Q: What does DFT-HSE06 give for orthorhombic Pt2Al intermetallic (Pnma)?
A: The atomic volume is 14.5 Å³ per atom.

Task: estimate the DFT-r2SCAN result for orthorhombic Sc2Ir3Al intermetallic (Cmmm).
Answer: atomic volume 15.5 Å³ per atom

Q: What does DFT-HSE06 give for trigonal HgCdSe2 (mercury cadmium selenide) (P3m1)?
A: The atomic volume is 29.3 Å³ per atom.

Task: estimate the DFT-r2SCAN result for Sr6(O2)7 (P-1).
Answer: atomic volume 14.9 Å³ per atom

Task: estimate the r2SCAN+D4 result for CBr4N2S3 (Pna21) (at 2 GPa).
Answer: atomic volume 21.3 Å³ per atom

Task: estimate the DFT-r2SCAN result for cubic BeSiB (F-43m).
Answer: atomic volume 9.8 Å³ per atom

Q: What does DFT-HSE06 give for NbW3 (P42/mmc)?
A: The atomic volume is 16.5 Å³ per atom.

Q: What does DFT-HSE06 give for monoclinic Cu2ZnSiSSe3 (Cm) (Cm order with 50% unlike pairs)?
A: The atomic volume is 20.7 Å³ per atom.

Q: What does DFT-PBEsol give for tetragonal HfCr3N2 (hafnium chromium nitride) (P4mm) (remark: doubtful)?
A: The atomic volume is 10.8 Å³ per atom.

Task: estimate the DFT-r2SCAN result for hexagonal PtIn intermetallic (P63/mmc).
Answer: atomic volume 20.3 Å³ per atom

Q: What does r2SCAN+rVV10 give for Ba2Sr2Pt (C2/m)?
A: The atomic volume is 49.3 Å³ per atom.

Task: estimate the DFT-PBEsol result for MgCdHg2Se4 (I-42m) (+1% biaxial strain in the (110) plane).
Answer: atomic volume 28.3 Å³ per atom

Task: estimate the r2SCAN+rVV10 result for orthorhombic Ba2SnSbS5 (Cmc21).
Answer: atomic volume 27.2 Å³ per atom

Task: estimate the revTPSS result for monoclinic Pt3Si.
Answer: atomic volume 14.5 Å³ per atom

Q: What does DFT-r2SCAN give for tetragonal BaCa4Ag5 intermetallic (P4/mmm)?
A: The atomic volume is 26.6 Å³ per atom.

Task: estimate the DFT-r2SCAN result for tetragonal Cs5KAsI3 (P4/nmm).
Answer: atomic volume 45.4 Å³ per atom

Q: What does r2SCAN+rVV10 give for AgSb3Te4 (I4/mmm)?
A: The atomic volume is 29.3 Å³ per atom.

Q: What does PET-OMAD-S+D3(BJ) (machine-learned potential) give for monoclinic C2HgN2S2 (C2/m)?
A: The atomic volume is 18.2 Å³ per atom.
When it is measured, the volume is 20.12 Å³/atom (diffraction).

Task: estimate the r2SCAN+D3(BJ) result for FeSCl7 (P1).
Answer: atomic volume 26.0 Å³ per atom

Q: What does r2SCAN+rVV10 give for MgAl2SiN4 (Cmc21)?
A: The atomic volume is 10.4 Å³ per atom.

Task: estimate the DFT-r2SCAN result for HfAgAu2 (Fm-3m).
Answer: atomic volume 18.1 Å³ per atom

Q: What does DFT-r2SCAN give for monoclinic Bi12CuIn3O28 (bismuth copper indium oxide) (C2)?
A: The atomic volume is 14.4 Å³ per atom.

Task: estimate the DFT-r2SCAN result for Sr2PdPt2 (C2/c).
Answer: atomic volume 23.1 Å³ per atom

Q: What does r2SCANh give for Ag2MoO5 (P-1)?
A: The atomic volume is 14.3 Å³ per atom.